In2AlP3 [P3m1] / PBE0 / calculated band gap Eg: 2.70 eV
ZrSiO4 [I41/amd] / PBEsol / calculated band gap Eg: 4.69 eV [observed: band gap = 7.1 eV (estimate from synchrotron-excited luminescence spectra)]
Ba2CaTi3O9 [Cmm2] / HSE06 / calculated band gap Eg: 3.45 eV
KTlAg2Se2 [P2_1/m] / HSE06 / calculated band gap Eg: 1.26 eV